compound  symmetry  system  theory  remark  result  expt.
Hf2ZrNiIr2Al3  Amm2  -  r2SCAN  -  computed VBM–CBM gap 0.00 eV  -
Fe2V3O8  Cmc21  -  r2SCAN+U  -  density-of-states mass of conduction electrons 18 m_0; effective density of states at the conduction band edge at room temperature 1.9e+21 cm⁻³; energy separation to the next conduction band of the same spin 0.00 eV; mh* 8.3 m_0; valence-band density-of-states effective mass 7.6 m_0; effective density of states at the valence band edge at room temperature 5.3e+20 cm⁻³  -
Sc2Pt on 4H-SiC(0001)  -  -  r2SCAN  -  γ_int 1.13 J m⁻²  -
La2Pd3PtGa4  P-4m2  -  r2SCAN  -  La 5d projected DOS at the Fermi level (states/eV per La atom) 0.92; La 4f projected DOS at the Fermi level (states/eV per La atom) 0.10; Pd 4d projected DOS at the Fermi level (states/eV per Pd atom) 0.24; Pt 5d projected DOS at the Fermi level (states/eV per Pt atom) 0.39; Ga 4s projected DOS at the Fermi level (states/eV per Ga atom) 0.055; Ga 4p projected DOS at the Fermi level (states/eV per Ga atom) 0.66  -
TlInAl2Cl8  R-3  -  r2SCAN+rVV10 shifted to the HSE06 gap  -  threshold energy for direct absorption of 1 per micrometer 5.20 eV; computed absorption onset relative to the band gap 0.13 eV; threshold energy for direct absorption of 10 per micrometer 5.24 eV; direct optical absorption coefficient α at λ = 589 nm 0.00 per μm; ideal PCE at 0.5 μm absorber thickness (direct transitions only) 0.0 %  -
Hg5Te4Se  R3m  -  r2SCAN + spin-orbit coupling  The undoped crystal's own electrons and holes change the coefficient by 10 μV/K or more up to 10¹⁹ per cm³ at 300 K, up to 10²⁰ at 600 K and up to 10²⁰ at 900 K, and the second set's often at heavier doping and lower temperature too. Those values, of which some even have their sign reversed, hang on the overlap, and on giving electrons and holes the same relaxation time. r2SCAN can close a real gap. HSE06 gives these bands no gap  undoped conductivity σ along lattice vector a divided by scattering time τ at room temperature 1.1 ×10¹⁸ per Ω m s; undoped conductivity σ along lattice vector a divided by scattering time τ at 600 K 2.7 ×10¹⁸ per Ω m s; undoped conductivity σ along lattice vector a divided by scattering time τ at 900 K 4.8 ×10¹⁸ per Ω m s  -
Na2NbIO7  Imma  -  r2SCAN  -  density 4.47 g/cc; energy above the lowest-energy combination of other phases -6 meV atom⁻¹; cohesive energy Ec 4.39 eV/atom  -
LaFe2C2  I4/mmm  (001) in-plane biaxial strain of +3%  LDA  -  mean density of states in a window of roughly ±0.2 eV centred on EF 0.578 states/eV per atom  -
Cs2Li3GaO4  Ibam  -  r2SCAN  -  electron mass parallel to the c-axis 0.39 m_0; electron effective mass along [100] 0.49 m_0; effective mass of electrons along the crystallographic b axis 0.57 m_0  -
zinc-blende gallium nitride  -  +3% uniaxial deformation along [111]  PBEsol  -  cell volume per atom 11.6 Å³ per atom  unstrained GaN (P63mc): volume = 11.52 Å³/atom (diffraction)
Rb4SnS4  P-43n  -  r2SCAN+rVV10  -  rubidium 4p occupation number per atom 6.0; mean energy of the filled rubidium 4p states measured from the valence band edge -9.95 eV; tin 5s occupation number per atom 1.1; mean energy of the filled tin 5s states measured from the valence band edge -7.58 eV; tin 5p occupation number per atom 2.1; sulfur 3p occupation number per atom 5.1  -
SrCo6O11  P63/mmc  -  r2SCAN+U  -  vibrational free energy F_vib at T = 50 K 79 meV atom⁻¹; vibrational free energy F_vib at T = 100 K 78 meV atom⁻¹; vibrational free energy F_vib at T = 200 K 73 meV atom⁻¹; vibrational free energy F_vib at T = 298 K 61 meV atom⁻¹; vibrational free energy F_vib at T = 600 K -9 meV atom⁻¹; vibrational free energy F_vib at T = 1000 K -156 meV atom⁻¹  -
Tl3La2AcSe6  C2/m  -  r2SCAN+rVV10  -  shortest La–Se bond length 3.02 Å; shortest Ac–Se bond length 3.09 Å; shortest Tl–Se bond length 3.30 Å  -
CaY2Ga6  P6/mmm  -  r2SCAN  -  avg. Bader vol. (Ca) 14.3 Å3; avg. Bader vol. (Y) 17.3 Å3; avg. Bader vol. (Ga) 23.9 Å3  -
CdGa4As4Se  R3m  -  r2SCAN  signs depend on the cell's orientation  electronic contribution to the electro-optic coefficient r33 -4.70 pm/V; electronic contribution to the electro-optic coefficient r22 3.47 pm/V; electronic contribution to the electro-optic coefficient r51 2.51 pm/V; electronic contribution to the electro-optic coefficient r13 2.45 pm/V  -
Mg2Pt3As  R-3m  -  MS-PBEl  -  cell volume per atom 16.6 Å³ per atom  -
Nb2Ta  C2/m  +1.5% uniaxial strain along [100]  r2SCAN  without LO-TO splitting  highest optical phonon frequency at Γ 191 cm⁻¹  -
TiSi2O6 (110)  C2/c  O termination above TiO, from the bulk band edges  r2SCAN  -  surface EA 4.04 eV  -
YAu5As  P4/mmm  -  AM05  doubtful: it includes the strain energy of another functional's geometry  ΔEf -0.26 eV/atom  -
Pb4S3Se  Cmmm  Bi_Pb defect (next to 5 S and 1 Se), 1-in-16 replacement  HSE06  -  computed largest energy gap near the Fermi level 0.622 eV; computed HOMO-LUMO gap 0.000 eV  -
KF·4H2O  P2_1/c  -  r2SCAN+rVV10  -  elastic shear modulus 6.1 GPa; E-modulus 16.8 GPa; lateral contraction ratio ν 0.38; density 1.51 g/cc; hydrostatic bulk modulus 22.6 GPa; AU 0.45  density = 1.45 g/cm³
SnGeS4  Cmmm  -  r2SCAN  -  min. optical phonon freq. at Γ (imag. as negative) -87.10 cm⁻¹  -
NaZn4As3  R-3m  -  r2SCAN  -  ab-plane hole mass 0.37 m_0; effective mass of holes in the c direction 1.9 m_0  -
AgCu4In  F-43m  -  r2SCAN  -  ΔEf 0.01 eV/atom  -
CdZn3Se4  P-4m2  p-type carriers  r2SCAN + spin-orbit coupling  -  S (600 K, doping 1e+18 cm⁻³) 606 uV/K; S (600 K, doping 1e+19 cm⁻³) 409 uV/K; S (600 K, doping 1e+20 cm⁻³) 224 uV/K; S (600 K, doping 1e+21 cm⁻³) 78 uV/K  -
gadolinium pyrogermanate  P1  -  r2SCAN and HSE06  signs depend on the cell's orientation  piezoelectric strain coefficient d31 -1.5 pC/N; piezoelectric strain coefficient d32 2.6 pC/N; piezoelectric strain coefficient d33 -1.1 pC/N; piezoelectric strain coefficient d34 4.6 pC/N; piezoelectric strain coefficient d35 -0.8 pC/N; piezoelectric strain coefficient d36 3.0 pC/N  -
Na2Ga2SiS6  Fdd2  -  r2SCAN  -  mh* along a 0.93 m_0; effective mass of holes in the c direction 1.3 m_0; b-axis hole mass mh,b 3.0 m_0  -
Y4InSnC2  P-6m2  -  r2SCAN  -  interband ε2 at 3 eV 6.5; interband ε2 at 5 eV 8.8  -
Ca2Zn4InGa3  C222  -  rMS-RPBEl  -  mean density of states in a window of roughly ±0.4 eV centred on EF 0.321 states/eV per atom  -
Sr2PdH4  Pnma  -  r2SCAN  -  conduction-band effective mass 0.79 m_0  -
SrLaAuSi3  Fmmm  -  r2SCAN  -  EFG Vzz (Sr) 1.13 ×10²¹ V/m²; Sr quadrupolar asymmetry parameter ηQ 0.58; size of the Sr NMR quadrupolar coupling CQ 8.33 MHz; highest zero-field quadrupole resonance frequency of the Sr nuclei 1.35 MHz; EFG Vzz (La) -0.83 ×10²¹ V/m²  -
vanadium monoselenide  P6_3/mmc  -2% uniaxial deformation along [0001]  MACE-MPA-0 (machine-learned potential)  not the ground state  cell volume per atom 17.9 Å³ per atom  unstrained VSe (P63/mmc): volume = 16.59 Å³/atom (diffraction)